With GW (G₀W₀@PBE), we obtain for AlB2P3 (space group I-4m2) a calculated band gap of 1.30 eV. Calculations on half-Heusler ScNiSb (space group F-43m) with GW (G₀W₀@PBEsol) yield a calculated band gap of 0.62 eV. As measured, ScNiSb (F-43m) has a band gap of 0.38 eV (Arrhenius fit of resistivity).